Calculations on Ga₂MnV in F-43m (lattice parameters set to VMnAl₂ values) with PBEsol+DMFT yield a linear specific heat coefficient γ of 0.900 mJ/(mol K²).
Calculations on InPtLa in Pnma with r2SCAN yield a distance to the convex hull of 17 meV per atom, a cohesive energy (E_coh) of 5.09 eV atom⁻¹, a D(EF) of 0.50 per eV per atom, a γ_bare of 3.57 mJ/(mol K²), a volumetric mass density of 10.38 g/cm³ and a SOC-corrected formation energy of -1.073 eV atom⁻¹. Measurements on InPtLa (P-62m) find a Sommerfeld coefficient of 7.35 mJ/(mol K²) (at a low temperature, from the heat capacity, on a polycrystal).
With r2SCAN, we obtain for Sn₃AgSc₂ in C2/c a distance to the convex hull of 104 meV per atom, a cohesive energy (E_coh) of 3.83 eV atom⁻¹, a D(EF) of 0.53 per eV per atom, a γ_bare of 7.50 mJ/(mol K²), a volumetric mass density of 6.87 g/cm³ and a SOC-corrected formation energy of -0.382 eV atom⁻¹.
Calculations on NiCo₅La₁₂ in C2/m with r2SCAN+rVV10 yield a distance to the convex hull of 120 meV per atom, a cohesive energy (E_coh) of 4.43 eV atom⁻¹, a D(EF) of 0.96 per eV per atom, a γ_bare of 40.7 mJ/(mol K²) and a volumetric mass density of 6.20 g/cm³.
Calculations on Ta8NiSi3 in P422 with PBEsol+DMFT yield a linear specific heat coefficient γ of 21.49 mJ/(mol K²).
With r2SCAN+rVV10, we obtain for PtTe₂I in C2/m a distance to the convex hull of 7 meV per atom, a cohesive energy (E_coh) of 3.50 eV atom⁻¹, a D(EF) of 0.43 per eV per atom, a γ_bare of 4.04 mJ/(mol K²), a volumetric mass density of 8.61 g/cm³ and a SOC-corrected formation energy of -0.341 eV atom⁻¹.
With r2SCAN, we obtain for Zr₅CAs₃ in P6₃/mcm a distance to the convex hull of 56 meV per atom, a cohesive energy (E_coh) of 6.11 eV atom⁻¹, a D(EF) of 0.56 per eV per atom, a γ_bare of 11.88 mJ/(mol K²) and a volumetric mass density of 7.34 g/cm³.
Calculations on amorphous 90ZrO₂–5GeO₂–5HfO₂ (mol%) with r2SCAN+rVV10 (remark: a learned potential made the glass) yield a phonon contribution to the entropy at 300 K of 2.25 k_B per atom and an energy of zero-point motion of 68.8 meV per atom.
Calculations on GaCr₂ in I4/mmm with PBEsol+DMFT yield a linear specific heat coefficient γ of 8.946 mJ/(mol K²).
Calculations on Li2CuP in P63/mmc with r2SCAN yield a distance to the convex hull of 0.0 meV per atom, a cohesive energy (E_coh) of 3.24 eV atom⁻¹, a D(EF) of 0.09 per eV per atom, a γ_bare of 0.84 mJ/(mol K²) and a volumetric mass density of 3.37 g/cm³.
With PBEsol+DMFT, we obtain for Ti₃Te₂Se in R32 (lattice parameters set to Zr₃Te₂Se values) a linear specific heat coefficient γ of 4.290 mJ/(mol K²).
Calculations on Pt₅Ce in P6/mmm with r2SCAN yield a distance to the convex hull of 0.0 meV per atom, a cohesive energy (E_coh) of 6.19 eV atom⁻¹, a D(EF) of 0.97 per eV per atom, a γ_bare of 13.74 mJ/(mol K²), a volumetric mass density of 16.74 g/cm³ and a SOC-corrected formation energy of -0.769 eV atom⁻¹. Experiment gives it a Sommerfeld coefficient of 49.98 mJ/(mol K²) (approximate, low-temperature value, magnetically ordered state, specific heat).
With r2SCAN, we obtain for Ga₂Zn₈Ni in C2/m a distance to the convex hull of 92 meV per atom, a cohesive energy (E_coh) of 2.02 eV atom⁻¹, a D(EF) of 0.23 per eV per atom, a γ_bare of 5.9 mJ/(mol K²) and a volumetric mass density of 7.24 g/cm³.
With PET-OMat, harmonic, on a structure that the potential relaxed and DFT didn't, we obtain for LaMnNi2 in R-3m an ω_upper/ω_lower of the lowest phonon gap (MLIP, 1 if none) of 1.15, a MLIP zero-point energy E_ZPE of 27.5 meV per atom and a S_vib (298 K, MLIP) of 147.2 J/(mol K).
With r2SCAN, we obtain for In₄AgMg₃ in C2/m a distance to the convex hull of 100 meV per atom, a cohesive energy (E_coh) of 2.23 eV atom⁻¹, a D(EF) of 0.39 per eV per atom, a γ_bare of 7.36 mJ/(mol K²) and a volumetric mass density of 5.61 g/cm³.
With r2SCAN, we obtain for AgBi2RhO6 in R3 a Cv(50 K) of 54 J/(mol K), a Cv(100 K) of 106 J/(mol K), a Cv(200 K) of 175 J/(mol K), a Cv(298 K) of 208 J/(mol K), a Cv(600 K) of 238 J/(mol K) and a Cv(1000 K) of 245 J/(mol K).
With r2SCAN, we obtain for AgRu₂Sc₈ in Imm2 a distance to the convex hull of 34 meV per atom, a cohesive energy (E_coh) of 4.65 eV atom⁻¹, a D(EF) of 0.80 per eV per atom, a γ_bare of 20.9 mJ/(mol K²) and a volumetric mass density of 4.87 g/cm³.
With r2SCAN, we obtain for Na4Zr2Si3O12 in R-3c a Cv(50 K) of 78 J/(mol K), a Cv(100 K) of 183 J/(mol K), a Cv(200 K) of 311 J/(mol K), a Cv(298 K) of 380 J/(mol K), a Cv(600 K) of 470 J/(mol K) and a Cv(1000 K) of 502 J/(mol K).
With r2SCAN, we obtain for IrEuP in P2₁3 a distance to the convex hull of 0.0 meV per atom, a cohesive energy (E_coh) of 5.45 eV atom⁻¹, a D(EF) of 0.80 per eV per atom, a γ_bare of 5.64 mJ/(mol K²), a volumetric mass density of 10.2 g/cm³ and a SOC-corrected formation energy of -1.211 eV atom⁻¹.
With r2SCAN, we obtain for Pu₂CuBaN₄ in Cmcm a distance to the convex hull of 0.0 meV per atom, a cohesive energy (E_coh) of 5.02 eV atom⁻¹, a D(EF) of 0.18 per eV per atom, a γ_bare of 3.52 mJ/(mol K²), a volumetric mass density of 10.16 g/cm³ and a SOC-corrected formation energy of -1.106 eV atom⁻¹.
Calculations on Pd₁₂V in Im-3 with r2SCAN yield a distance to the convex hull of 77 meV per atom, a cohesive energy (E_coh) of 4.19 eV atom⁻¹, a D(EF) of 1.18 per eV per atom, a γ_bare of 36.1 mJ/(mol K²) and a volumetric mass density of 11.16 g/cm³.
With r2SCAN, we obtain for RuRhPt6 in P4/mmm a distance to the convex hull of 25 meV per atom, a cohesive energy (E_coh) of 5.72 eV atom⁻¹, a D(EF) of 1.28 per eV per atom, a γ_bare of 24.08 mJ/(mol K²), a volumetric mass density of 19.07 g/cm³ and a SOC-corrected formation energy of 0.005 eV atom⁻¹.
With harmonic phonons in HSE06 (as a correction to r2SCAN's), we obtain for TmInB₂O₆ in R-3 a S_vib (298 K, HSE06) of 164 J/(mol K), a HSE06 harmonic constant-volume heat capacity CV at 298 K of 160 J/(mol K), an upper edge divided by lower edge of the lowest-frequency gap in the HSE06 phonon spectrum (set to 1 without a gap) of 1.1, a maximum HSE06 phonon frequency at Γ (no NAC) of 1260 cm^-1, a HSE06 imaginary soft-mode frequency (most negative value, 0 if none) of 0 cm^-1 and a lowest HSE06 optical phonon frequency at Γ (negative if imaginary) of 127 cm^-1.
With harmonic phonons in HSE06 (as a correction to r2SCAN's), we obtain for ScAlO3 perovskite in Pnma a S_vib (298 K, HSE06) of 66.5 J/(mol K), a HSE06 harmonic constant-volume heat capacity CV at 298 K of 86.5 J/(mol K), an upper edge divided by lower edge of the lowest-frequency gap in the HSE06 phonon spectrum (set to 1 without a gap) of 1, a maximum HSE06 phonon frequency at Γ (no NAC) of 732 cm^-1, a HSE06 imaginary soft-mode frequency (most negative value, 0 if none) of 0 cm^-1 and a lowest HSE06 optical phonon frequency at Γ (negative if imaginary) of 147 cm^-1.